r2SCAN+rVV10 gives CaKGeCl5 (space group C2/c) an electron occupation of the 3p subshell per potassium atom of 6.0, a K 3p-band center vs. VBM (occupied states) of -12.18 eV, an electron occupation of the 4s subshell per germanium atom of 1.9, a Ge 4s-band center vs. VBM (occupied states) of -5.49 eV, an electron occupation of the 4p subshell per germanium atom of 1.5 and an electron occupation of the 3p subshell per chlorine atom of 5.6.
r2SCAN+U gives NiTlO3 (space group Pnma) a lightness in the CIE L*a*b* color space of 55, a CIELAB red-green coordinate a* of 2, a CIELAB b* of 0.00 and a CIELAB chroma C* of 2.
r2SCAN meta-GGA predicts that Al5PtCa (space group P4/mmm) has an unscreened plasma energy of the conduction electrons of 5.06 eV, a smallest eigenvalue of the unscreened plasma frequency tensor of 3.91 eV, a first (lowest) plasmon energy of 15.28 eV, a localized surface plasmon resonance quality factor −ε1/ε2 at 633 nm of 0.16, a solar absorptance at zero transmittance of 40 % and a visible light transmittance of a 10 nm film of 20 %.
HSE06 hybrid DFT gives a Si–Y defect pair (Si_{Zr}–Y_{Zr}) in baddeleyite (ZrO2) (remark: the host may rearrange around Si_Zr–Y_Zr(+1); shallow levels aren't counted) a highest stable charge state q_max of 1 e.
r2SCAN+rVV10 gives ZrSc3Ag3Te8 (space group R-3m) a DOS effective mass md* of the conduction band of 1.0 m0, a CB effective density of states at 300 K of 2.6e+19 cm^-3, a splitting between the lowest and second-lowest conduction bands of 0.00 eV, a hole effective mass of 0.24 m0, a valence-band density-of-states effective mass of 0.55 m0 and a Nv at 300 K of 1e+19 cm^-3.
r2SCAN+U predicts that MgMnO(AsO4) (space group P212121) has a rigidity modulus of 27.1 GPa, a Young's modulus of 71.0 GPa, a Poisson's coefficient ν of 0.31, a density ρ of 3.81 g/cm^3, a modulus of hydrostatic compression of 55.8 GPa and an AU of 1.4.
HSE06 hybrid DFT gives Ti3Mn5Ca3Sr5O24 (space group P1) a calculated band gap Eg of 2.07 eV.
r2SCAN with HSE06 band edges gives interstitial H in AgZn3GaS5 (space group P1) a (+/-) CTL above the VBM of 1.81 eV and a (+/-) CTL below the CBM of 1.05 eV.
r2SCAN meta-GGA gives RhNi6Fe (space group P-6m2) an absorption cross section per unit volume of a small sphere in water from 400 to 700 nm of 11 μm²/μm³ and an absorption cross section per unit volume of a small sphere in water from 700 to 1350 nm of 3.3 μm²/μm³.
r2SCAN meta-GGA gives BaMg2PtGa (space group P4/mmm) a μ_Ba of 0.18 μB and a μ_Pt of 0.11 μB.
r2SCAN+U+rVV10 predicts that VMgRbCl6 (space group C2) has an E_hull of 23 meV per atom and a density ρ of 2.47 g/cm^3.
r2SCAN meta-GGA gives Zn3AgPt4La2 (space group P-4m2) an electron occupation of the 4d subshell per silver atom of 9.8, a centroid of the occupied Ag 4d PDOS (EF = 0) of -5.01 eV, an electron occupation of the 3d subshell per zinc atom of 10 and a centroid of the occupied Zn 3d PDOS (EF = 0) of -7.36 eV.
r2SCAN+rVV10 gives C9H10N6O9Zn (space group P-1) an electron occupation of the 3d subshell per zinc atom of 10, a Zn 3d-band center vs. VBM (occupied states) of -4.30 eV, an electron occupation of the 2p subshell per carbon atom of 2.7, a C 2p-band center vs. VBM (occupied states) of -5.17 eV, an electron occupation of the 2p subshell per oxygen atom of 4.6 and an O 2p-band center vs. VBM (occupied states) of -3.58 eV.
HSE06 hybrid DFT predicts that HgTl2S4 (space group I-42d) has a calculated smallest direct gap of 1.05 eV.
r2SCAN+SOC gives V2NiCu (space group P4/mmm) a mean atomic volume of 11.9 Å³/atom.
r2SCAN with spin–orbit coupling gives holes in GaOF (space group P41212) a S at carrier concentration 1e+18 cm⁻³ and T = 300 K of 664 μV/K, a S at carrier concentration 1e+19 cm⁻³ and T = 300 K of 466 μV/K, a S at carrier concentration 1e+20 cm⁻³ and T = 300 K of 272 μV/K and a S at carrier concentration 1e+21 cm⁻³ and T = 300 K of 107 μV/K.
Boltzmann equation in r2SCAN predicts that alumotantite (TaAlO4) (temperature: 300) has an isotropic average of the lattice thermal conductivity tensor at 300 K (Boltzmann transport, r2SCAN meta-GGA) of 11.19 W m⁻¹ K⁻¹, a lattice contribution to the thermal conductivity along the least conducting axis at 300 K, calculated by solving the BTE with the r²SCAN functional of 6.91 W m⁻¹ K⁻¹, a ratio of maximum to minimum directional lattice thermal conductivity at 300 K from the Boltzmann transport equation with the r2SCAN functional of 2.03, an average frequency-normalised phonon linewidth at 300 K (Boltzmann transport, r2SCAN) of 1.20 % and a r2SCAN BTE coherent share of κ_lat at 300 K of 6.00 %. Experiment gives TaAlO4 (C2/m) a thermal conductivity of 3.9 W/(m K) (polycrystal, 94.5% dense, 298 K, laser flash with DSC heat capacity).
r2SCAN meta-GGA gives In2CuCa(001) (space group Cmcm) (outermost layer CaCu, subsurface In and, on the other side, outermost layer In, subsurface In) an average surface formation energy of 1.05 J/m^2 and a mean tensile surface stress averaged over in-plane directions of 0.2 N/m.
r2SCAN meta-GGA gives the (001) surface of Zr2Cr3Mn (space group C2/m) (ending in half a plane of Mn over Zr) an E_vac − EF of 3.11 eV.
HSE06 hybrid DFT predicts that a Ca vacancy defect in Ca5SrO6 (space group C2/m) (4g (0, 0.33, 0)) has a (2+/+) CTL above the VBM of 0.44 eV, a (2+/+) CTL below the CBM of 4.75 eV, a (+/-) CTL above the VBM of 0.50 eV, a (+/-) CTL below the CBM of 4.70 eV, a (-/2-) CTL above the VBM of 0.88 eV and a (-/2-) CTL below the CBM of 4.32 eV.
r2SCAN meta-GGA predicts that HfFeAl3 (space group Pnma) has a Fermi-level DOS including spin-orbit effects of 0.42 per eV per atom and a SOC-corrected cohesive energy of 4.55 eV per atom.
r2SCAN meta-GGA gives InPtLa (space group P-62m) a rigidity modulus of 31.4 GPa, a Young's modulus of 84.8 GPa, a Poisson's coefficient ν of 0.35, a density ρ of 10.3 g/cm^3, a modulus of hydrostatic compression of 93.4 GPa and an AU of 0.65.
r2SCAN meta-GGA gives LiSH (space group Ama2) a ΔEf of -0.87 eV per atom. Measurements on LiSH (phase not stated) find a formation enthalpy of -254.4 kJ/mol.
r2SCAN+SOC gives a neutral Pd antisite on the Sn site in SnPd2Ca (space group Pmmn) (32-atom cell, chemical potentials of the pure elements) (remark: doubtful: it includes the strain energy of another functional's geometry) a defect formation enthalpy ΔHf of 1.22 eV.